Simulation summary

Cs2Ba2Ca3H8S2 [I4/mmm]
functional: PBEsol ΔSCF, scaled to measurement
predicted lowest Ce³⁺ 4f → 5d excitation energy: 2.14 eV

Gd1 H6 Li1 Rb2 [Fm-3m, #225]
functional: PBEsol ΔSCF, scaled to measurement
predicted lowest Ce³⁺ 4f → 5d excitation energy: 2.37 eV